DFT results

r2SCAN meta-GGA predicts that NaCa4B3O9 in No. 40 has an atomic volume of 11.4 A^3/atom. Experimentally, it has a volume of 11.50 Å³/atom (295 K, diffraction).
DFT (PBE) gives ZnZrB2O6 in No. 148 a heat of formation of -2.48 eV atom⁻¹.
DFT (PBE) predicts that IrNbSb in No. 216 has a highest magnetic moment on any atom of 0.24 μB, a spontaneous magnetization of 0.07 T, a magnitude of the spin polarisation P at the Fermi energy of 12 % and an E(lowest non-FM order) − E(FM) of 2 meV per magnetic atom.
HSE06 hybrid DFT predicts that K2HgO2 in I4/mmm has a computed direct band gap of 3.71 eV.
HSE06, of the electrons alone, at long wavelengths predicts that Ra2SrF6 in Immm has an optical birefringence of 0.002 and a refraction index of 1.482.
r2SCAN meta-GGA predicts that Hg in No. 213 has a density of 11.76 g cm⁻³, an energy above the lowest-energy combination of other phases of 7 meV atom⁻¹ and a cohesive energy of the solid of 0.46 eV atom⁻¹. Experiment gives Hg (solid, R-3m) a density of 14.19 g/cm³ (solid, below melting point) and a cohesive energy of 15.4 kcal/mol (heat of sublimation).
DFT (PBEsol) predicts that IrSc2Li in No. 123 has a net magnetic moment μ of 0.00 Bohr magnetons per atom.
DFT (PBE) predicts that C15 Mo2Zr in No. 227 (ε_biax = +2.4% in the (001) plane) has a DOS near EF (about ±0.2 eV) of 0.589 states/eV per atom, an E_strained − E_unstrained of 14.48 meV atom⁻¹ and a mean in-plane stress (negative in compression) of 5.061 GPa.
HSE06 hybrid DFT predicts that TlI in No. 216 has a computed direct band gap of 3.43 eV. As measured, TlI (Cmcm) has a band gap of 2.79 eV.
r2SCAN meta-GGA predicts that Mg2BaF6 in No. 123 has an atomic volume of 14.4 A^3/atom.
r2SCAN meta-GGA predicts that Ti2SrBaO6 in No. 225 has an atomic volume of 12.3 A^3/atom.
r2SCAN meta-GGA predicts that NbTaO5 in No. 139 has an atomic volume of 14.2 A^3/atom.